Sr3Al2Ge4 (space group C2/m) by r²SCAN → mean Bader basin volume (Sr) 20.1 Å³, mean Bader basin volume (Al) 10.9 Å³, mean Bader basin volume (Ge) 34.8 Å³
Ga6Ge5 (space group R-3c, rhombohedral) by r²SCAN → mean Bader basin volume (Ga) 17.8 Å³, mean Bader basin volume (Ge) 22.9 Å³
K2OsO2(OH)4 (space group I4/mmm) by r²SCAN → distance to the next valence band 1.85 eV
LaFe2Al5 (space group Immm) by r²SCAN → bulk modulus 85 GPa
BaRu2Sb2 (space group I4/mmm, tetragonal) by r2SCAN+rVV10 → volume 24.1 Å³ per atom
Al5FeTi (space group P4/mmm, tetragonal) by r²SCAN → wavelength (dip in reflectance) 510 nm, reflectance (dip in reflectance) 44 %
Al3La2Mg (space group P63/mmc, hexagonal) by r²SCAN → shear modulus 47.3 GPa, Young's modulus 113 GPa, Poisson ratio 0.20, density 4.49 g/cm³, hydrostatic bulk modulus 62.3 GPa, universal anisotropy index 0.01
Cd3IrLa3 (space group Fd-3m, cubic) by r²SCAN → density 7.91 g/cm³, energy above competing phases -11 meV/atom, cohesive energy 3.71 eV/atom, states at Fermi level 0.67 per eV per atom
N2PZr4 (space group Cmcm, orthorhombic) by r²SCAN → width of hyperbolic range 0.00 eV, mean interband ε2 from 800 to 2500 nm 39
Zn3Al2S6 (space group R3) by r²SCAN → volume 20.7 Å³ per atom
Hf2ZrSe6 (space group C2/m) by r2SCAN+rVV10 → elastic constant (C46) 21.4 GPa
O4PSn (space group P21/c, monoclinic) by r²SCAN → electron self-trapping energy 1.33 eV, depth of the self-trapped electron's level 3.15 eV, depth of the level of an electron self-trapped on Sn 3.15 eV
Mg3S4Zn (space group P-43m, cubic), missing S atom by r2SCAN with HSE06 band edges → zero phonon line (hole capture at charge +1) 2.16 eV, relaxation energy (hole capture at charge +1) 1.29 eV, mean phonon energy (hole capture at charge +1) 25 meV, lower bound on the Huang Rhys factor (hole capture at charge +1) 50.7, classical barrier to nonradiative capture (hole capture at charge +1) 0.15 eV, emission peak if radiative (hole capture at charge +1) 0.87 eV
Ag3Ge3P6Sn2 (space group I-43m, cubic) by r²SCAN (remark: signs depend on the cell's orientation) → piezoelectric stress coefficient (e14) 0.00 C/m²
O11SrTa4 (space group P6322, hexagonal), absolute temperature 300 K by r²SCAN → cubic forces at classical thermal displacements percent of harmonic 13, four phonon percent of heat carrying phonons scattering 19, tunnelling percent of conductivity 30
CuHf2Mn (space group Fm-3m, cubic) by r²SCAN → absorption of a small sphere in water (400 to 700 nm) 15 μm²/μm³, absorption of a small sphere in water (700 to 1350 nm) 4.8 μm²/μm³
rhombohedral aluminium carbide, uniaxial strain ε = -1% along [1-100] by PBEsol (remark: without LO-TO splitting) → highest zone-center phonon 859 cm⁻¹; vs lab value: unstrained Al4C3 (R-3m): highest zone-centre phonon = 864.4 cm⁻¹ (powder, Raman)
AgGaGeSe4 (space group I-4, tetragonal) by r2SCAN+rVV10 and r2SCAN → mean longitudinal polar phonon 24 meV
GeO6SrTe (space group P312, trigonal), substitutional Cr on the Te site by HSE06 (remark: further charges may be stable) → transition level above valence band (+2/+1) 0.72 eV, transition level below conduction band (+2/+1) 4.41 eV, transition level above valence band (+1/0) 1.14 eV, transition level below conduction band (+1/0) 3.99 eV, transition level above valence band (0/-1) 1.94 eV, transition level below conduction band (0/-1) 3.19 eV
Cu4In3Sn (space group Pmm2, orthorhombic) by r²SCAN → resistivity times mean free path along worst axis 12.8 ×10⁻¹⁶ Ω m²
glassy Sr20Ti20O60 (at.%), Li in an interstitial position by HSE06 (remark: this method failed its lab check; a learned potential made the glass; the carrier often lies away from the defect) → standard deviation over sites of the transition level above valence band (+1/0) 0.21 eV
InGaAs2(001)/Ag interface by r2SCAN with HSE06 band edges (remark: this method failed a lab check: a barrier's change between two contacts on one III–V crystal; this method failed a lab check: a barrier's change between two nitrides or other such compounds on Si or Ge) → electron barrier 0.0582 eV, hole barrier 0.461 eV
Au3Ge2 (space group Cmcm, orthorhombic) by r²SCAN → unscreened plasma energy of free electrons 5.58 eV, least unscreened plasma energy over polarisations 4.48 eV, lowest plasmon 11.72 eV, plasmonic quality −ε1/ε2 at 633 nm 0.82, sunlight absorbed by an opaque piece 26 %, daylight through a 10 nm film 17 %
CaCoO6Si2 pyroxene by r2SCAN+U → mean on site force constant (Ca) 129 N/m, mean on site force constant (Co) 184 N/m, mean on site force constant (Si) 725 N/m, mean on site force constant (O) 317 N/m
MoCoGa (space group F-43m), (110) surface, 11.8 Å film by HISS (remark: doubtful: it includes the strain energy of another functional's geometry) → surface energy 2.93 J/m²
epsilon-Bi2O3 (space group Pccn), +3% biaxial strain in the (100) plane, other dimensions held by r²SCAN → lowest optical phonon at the zone centre (negative if imaginary) 21.52 cm⁻¹, mean electronic relative permittivity 4.889, long-wavelength refractive index (mean over directions) 2.211; vs lab value: unstrained Bi2O3 (cubic): refractive index = 2.42 (at 589 nm)
B3C4Gd4 (space group P2/m, monoclinic) by r²SCAN → resistivity times mean free path along worst axis 94.8 ×10⁻¹⁶ Ω m²
CaF6Sn (space group R-3, rhombohedral) by r²SCAN → isochoric specific heat at 298 K 0.615 J/(g K)
Hf5Mn6Nb (space group Immm, orthorhombic) by r²SCAN → Curie temperature 1180 K, mean field temperature 1520 K, Curie Weiss temperature 1510 K
half-Heusler PtSbSc (space group F-43m, cubic), holes by r2SCAN + SOC (remark: The undoped crystal's own electrons and holes change the coefficient by 10 μV/K or more up to 10¹⁸ per cm³ at 600 K and up to 10¹⁹ at 900 K, and the second set's often at heavier doping and lower temperature too. Those values hang on the gap, and on giving electrons and holes the same relaxation time. HSE06 gives these bands a gap of 0.79 eV) → Seebeck coefficient at 300 K (doping 1e+18 per cm³) 426 μV/K, Seebeck coefficient at 300 K (doping 1e+19 per cm³) 234 μV/K, Seebeck coefficient at 300 K (doping 1e+20 per cm³) 85 μV/K, Seebeck coefficient at 300 K (doping 1e+21 per cm³) 26 μV/K
Tl(0001) on MgF2(110) (rutile structure) by r2SCAN+rVV10 (remark: this method failed a lab check: a work of adhesion's change between two substrates) → work of separation 0.340 J/m², work of adhesion (at most twice the metal's surface energy) 0.341 J/m², contact angle 106 degrees
Sr2IrIn (space group Amm2) by r²SCAN → elastic constant (C44) 18.8 GPa, elastic constant (C55) 11.8 GPa, elastic constant (C66) 22.2 GPa